Crystal	Symmetry	Case	Functional	Remark	ω_max(Γ) [cm^-1]	observed
AgCuAl	P3m1, trigonal	-	SevenNet-0 (machine-learned potential)	without LO-TO splitting	321	-
alpha-titanium	-	+1.6% biaxial strain in the (0001) plane, other dimensions held	r2SCAN	without LO-TO splitting	162	-
MgSiO3	R3c	-1.6% uniaxial strain along [1-100]	rigid-ion Morse (force field)	without LO-TO splitting	954	unstrained MgSiO3 (R-3): highest zone-centre phonon = 802 cm⁻¹ (powder, 293 K, Raman spectroscopy)
TaTiMo	P3m1, trigonal	-	PBEsol	without LO-TO splitting	216	-
LiBiO3	R-3	-	r2SCAN	without LO-TO splitting	563	-
TiTaC2	P4/mmm	-	PBEsol	without LO-TO splitting	647	-
Ta2AsP	P-6m2, hexagonal	-	r2SCAN	without LO-TO splitting	370	-
Ra2LaI4Br3	P2_1, monoclinic	-	r²SCAN+rVV10	without LO-TO splitting	142	-
cubic tantalum monocarbide	-	+1.6% biaxial strain in the (001) plane	PBE	without LO-TO splitting	567	-
rock-salt calcium monoselenide	Fm-3m, cubic	-	PBE+D3(BJ)	without LO-TO splitting	187	highest zone-centre phonon = 168 cm⁻¹ (single crystal, infrared reflection)
6H-SiC	P63mc	started as P63mc (form 2)	PBEsol	without LO-TO splitting	936	SiC (3C (zinc blende), F-43m): highest zone-centre phonon = 797.5 cm⁻¹ (292 K, FTIR reflectance)
SrAl2Ga2	P-3m1, trigonal	-	r2SCAN	without LO-TO splitting	253	-